Within r²SCAN, C16 Zr2Ni [I4/mcm] is found to have a ρ_calc of 7.296 g/cm^3, an average nearest-neighbor distance of 2.707 angstrom, an a-axis lattice constant of 6.473 angstrom, a lattice constant c of 5.240 angstrom and a mean Ni-site bond distance (CN = 10) of 2.725 angstrom. Measurements on it find a density of 7.234 g/cm³ (single crystal, 293 K) and a = 6.487, c = 5.266 Å (diffraction).
Within r²SCAN, Al1 Mg2 Mn3 [P63/mmc] is found to have a ρ_calc of 3.86 g/cm^3, an energy above the convex hull of competing phases of 74 meV per atom, a cohesive energy of 2.83 eV/atom and a Fermi-level density of states of 0.67 per eV per atom.
As6 Hf4 Pb1 Si1 [I-42m] was studied in GGA-PBEsol, where its ρ_calc equals 10.18 g/cm^3, its average nearest-neighbor distance equals 2.726 angstrom, its a-axis lattice constant equals 5.303 angstrom, its lattice constant c equals 16.23 angstrom and its mean Si-site bond distance (CN = 8) equals 2.751 angstrom.
ordered Mg0.5Cd0.5Y3Sn2 [P4/mmm] was studied in GGA-PBEsol, where its ρ_calc equals 6.166 g/cm^3, its average nearest-neighbor distance equals 3.207 angstrom, its a-axis lattice constant equals 3.746 angstrom, its lattice constant c equals 21.97 angstrom and its mean Sn-site bond distance (CN = 8) equals 3.230 angstrom.
Within r²SCAN, As1 K1 Zn1 [P63/mmc] is found to have a ρ_calc of 3.79 g/cm^3, an energy above the convex hull of competing phases of -104 meV per atom and a cohesive energy of 2.33 eV/atom.
amorphous Ni67Si33 was studied in r²SCAN (remark: a learned potential made the glass), where its density d equals 7.33 g/cm^3.
glassy 47.1La2O3-26.5SiO2-26.5ZrO2 (mol%) was studied in r²SCAN+rVV10 (remark: a learned potential made the glass), where its volumetric mass density equals 5.563 g/cm^3, its Young's modulus (Y) equals 82.365 GPa, its average cation CN equals 6.253, its average bond length d_avg equals 2.326 angstrom and its E_form equals -3.619 eV/atom.
Within r²SCAN, ordered CuGa0.5Al0.5O2 [P-3m1] is found to have a ρ_calc of 5.74 g/cm^3, an energy above the convex hull of competing phases of 11 meV per atom and a cohesive energy of 5.07 eV/atom.